Computed values

When 3R-zirconium dichloride is calculated with HSE06+D3, the calculated energy band gap is 1.38 eV.
We ran GGA-PBE on trigonal WTaN2 in P3m1, #156 and found that its calculated energy band gap is 0.00 eV.
When orthorhombic BaHfF6 (barium hexafluorohafnate) in P21212, #18 is calculated with r2SCAN+rVV10, the calculated energy band gap is 5.37 eV.
We ran HSE on tetragonal CdHgSe2 in P-4m2, #115 and found that its calculated energy band gap is 0.34 eV.
When tetragonal PbO (lead(II) oxide) in P4/nmm, #129 is calculated with HSE, the calculated energy band gap is 2.04 eV. In the lab, it shows a band gap of 1.92 eV (α-PbO litharge, tetragonal).
We ran HSE on rhombohedral Sr3TeO6 (strontium orthotellurate) in R-3, #148 and found that its calculated energy band gap is 5.15 eV.
When tetragonal ZrNF (zirconium nitride fluoride) in P4/nmm, #129 is calculated with HSE06+D3, the calculated energy band gap is 0.13 eV.
When NaBaH3 in Pm-3m is calculated with GW (G0W0@r2SCAN), the calculated energy band gap is 4.19 eV.
When sphalerite zinc selenide is calculated with an optimally tuned hybrid with spin-orbit coupling, the calculated energy band gap is 2.83 eV. In experiments on it, the band gap is 2.7 eV (p-type).
When orthorhombic TlAuS in Cmcm, #63 is calculated with HSE, the calculated energy band gap is 1.05 eV.
We ran GGA-PBE on tetragonal BaAl2Te4 in P4/nbm, #125 and found that its calculated energy band gap is 1.56 eV.
We ran GGA-PBEsol on cubic AlCNi3 in Pm-3m, #221 (+3% uniaxial strain along [110]) and found that its calculated energy band gap is 0.00 eV.
When cubic Ga4GeS4 in Pa-3, #205 is calculated with HSE, the calculated energy band gap is 2.97 eV.
When zinc-blende CdS in F-43m is calculated with GGA-PBE, the calculated energy band gap is 1.04 eV. In the lab, it shows a band gap of 2.4 eV (sphalerite).
When orthorhombic MgZn2BeTe4 in Pmn21, #31 is calculated with HSE, the calculated energy band gap is 2.71 eV.
When tetragonal PbLaO2Cl in I4mm, #107 is calculated with HSE, the calculated energy band gap is 3.98 eV.
We ran HSE on BiSbBr2 in C2/m and found that its calculated energy band gap is 1.06 eV.
We ran HSE on orthorhombic Sr2Lu2S5 in Amm2, #38 and found that its calculated energy band gap is 1.44 eV.
When monoclinic CuVF6 in P21/c, #14 is calculated with r2SCAN+U+rVV10, the calculated energy band gap is 0.26 eV.
We ran r²SCAN on monoclinic MgBe2Nb2S6 in Pm, #6 and found that its calculated energy band gap is 1.15 eV.
We ran HSE06@PBE on rhombohedral NaInSe2 in R-3m, #166 (+3.6% biaxial strain in the (0001) plane, other dimensions held) and found that its calculated energy band gap is 1.61 eV.
We ran HSE on trirutile LiV2F6 and found that its calculated energy band gap is 0.00 eV.
When InSeI in P3m1 is calculated with HSE06 with spin-orbit coupling, the calculated energy band gap is 0.69 eV.
We ran r²SCAN on clinopyroxene MgGeO3 in C2/c and found that its calculated energy band gap is 3.35 eV. Experimentally, MgGeO3 (Pbca) has an optical gap of 5.68 eV (polycrystal, 295 K, diffuse reflectance).
We ran GGA-PBEsol on orthorhombic Ni3Pd3Sn2 in Pmm2, #25 (on the lattice of Ni3Cu3Sn2) and found that its calculated energy band gap is 0.00 eV.
We ran r²SCAN on tetragonal Cr5Ga2Si in I4/mcm, #140 and found that its calculated energy band gap is 0.00 eV.
We ran r2SCAN+rVV10 on orthorhombic K2SbO2(PO4) in Pnma, #62 and found that its calculated energy band gap is 3.56 eV.
When cubic Ag4BrCl3 in Pm-3m, #221 is calculated with HSE06@PBE, the calculated energy band gap is 2.01 eV.
When tetragonal CsAuI3 in I4/mmm, #139 is calculated with HSE, the calculated energy band gap is 1.42 eV. When it is measured, the band gap is 1.31 eV (mixed-valence double perovskite, direct).
When monoclinic sodium yttrium chloride in P21/c, #14 is calculated with r2SCAN+rVV10, the calculated energy band gap is 5.74 eV.
When rhombohedral NaCuNb2O6 in R3, #146 is calculated with WC, the calculated energy band gap is 0.78 eV.
When brucite MgH2O2 (-0.5% uniaxial strain along [11-20]) is calculated with r²SCAN, the calculated energy band gap is 5.26 eV.